First-principles data

a-Ge34Se66; HSE06 (remark: a learned potential made the glass); theoretical gap without tail states 2.329 eV
Sr4P2Te (space group Fd-3m); r2SCAN+rVV10; maximum phonon frequency 280 cm-1; first moment of the normalized phonon density of states 134 cm-1; Debye temperature from the first moment of the phonon density of states 258 K; widest phononic band gap 14 cm-1; zero-point energy (ZPE) 25.0 meV/atom; cv at 298 K 0.310 kJ/(kg K)
rock-salt CsH; r2SCAN+rVV10; ΔHf -0.29 eV/atom [observed: formation enthalpy = -54.2 kJ/mol (at 298 K, from a table of recommended values)]
CuAg2SbS4 (space group I-42m, no. 121); r2SCAN; small-sphere absorption in water over the 400–700 nm range 6.8 μm²/μm³; small-sphere absorption in water over the 700–1350 nm range 7.4 μm²/μm³